DFT results

monoclinic USc2Tl2S6 (C2/m, No. 12) by r2SCAN+rVV10 => volume 25.9 Å³/atom
monoclinic TiSnO3 (P2_1/m, No. 11) by rVV10 => volume 14.9 Å³/atom
cubic Cr7Ge (Pm-3, No. 200) by DFT-PBEsol => volume 11.5 Å³/atom
trigonal Mg2BaSb2 (P-3m1, No. 164) by N12 => volume 31.4 Å³/atom [experiment: volume 31.92 Å³/atom (diffraction)]
tetragonal Rh2RuCuTi8 (I4/mmm, No. 139) by SOGGA11 => volume 15.9 Å³/atom
In2LuAlSe4S2 (P1) by DFT-PBEsol => volume 23.1 Å³/atom
orthorhombic Ni4Sc5Si6 (Immm, No. 71) by DFT-r2SCAN => volume 15.2 Å³/atom
monoclinic SnAg2Cu2P10 (Cm, No. 8) by DFT-HSE06 => volume 19.1 Å³/atom
AgCu2PO4 (P-1) by r2SCAN+rVV10 => volume 11.7 Å³/atom
AgBi2I7 (P-1) by r2SCAN+rVV10 => volume 40.5 Å³/atom
orthorhombic TcFr3O4 (Pmn2_1, No. 31) by r2SCAN+rVV10 => volume 27.4 Å³/atom
triclinic Cu3Ge2Nb2O12 (P-1, No. 2) by r2SCAN+U => volume 11.9 Å³/atom
monoclinic CdLa2O4 (C2/m, No. 12) by DFT-r2SCAN => volume 17.6 Å³/atom
tetragonal Zn2YSr (P4/mmm, No. 123) by DFT-r2SCAN => volume 25.3 Å³/atom
tetragonal AlCuCo (I4mm, No. 107) by DFT-PBEsol => volume 11.5 Å³/atom
triclinic C8H26Al2N4 (P-1, No. 2), P = 4.5 GPa by SevenNet-0+D3(BJ) (machine-learned potential) => volume 6.7 Å³/atom
Hg2Zn5S7 (I-4m2), -3% biaxial strain in the (001) plane by DFT-PBEsol => volume 20.3 Å³/atom
monoclinic HgCuNa2F6 (P2_1/c, No. 14) by r2SCAN+U => volume 13.3 Å³/atom
orthorhombic Mg3La2Ca2 (Cmmm, No. 65) by DFT-r2SCAN => volume 34.1 Å³/atom
Si2CGe (Pmm2) by vdW-DF => volume 16.7 Å³/atom
cubic ordered Zr3In0.5Ga0.5 (Pm-3, No. 200) by DFT-HSE06 => volume 21.6 Å³/atom
cubic PbPd2Mn (Fm-3m, No. 225), -1.2% (001) biaxial strain by DFT-PBEsol => volume 16.6 Å³/atom
orthorhombic TaHf3N4 (Pmm2, No. 25) by r2SCAN+D3(BJ)-ATM => volume 11.3 Å³/atom
RbLiHfF6 (P-31c) by DFT-r2SCAN => volume 17.0 Å³/atom
Ga2B4As3Sb3 (P3m1) by DFT-r2SCAN => volume 18.9 Å³/atom
BeMg4Te5 (I-4) by PET-MAD-S 1.6 (machine-learned potential) => volume 31.2 Å³/atom
SrGeN2 (P21/c) by DFT-r2SCAN => volume 15.2 Å³/atom
tetragonal Al3In4P7 (I-4m2, No. 119) by DFT-r2SCAN => volume 23.4 Å³/atom
rhombohedral BaAs2O4 (R-3m, No. 166) by HSE06+D3 => volume 17.0 Å³/atom
tetragonal HfKRb2OF5 (I4mm, No. 107) by DFT-r2SCAN => volume 19.0 Å³/atom
orthorhombic Bi3In3Hf12Cs (Amm2, No. 38) by r2SCAN+rVV10 => volume 25.4 Å³/atom
Tutton salt K2Ni(SeO4)2·6H2O by r2SCAN+U => volume 10.9 Å³/atom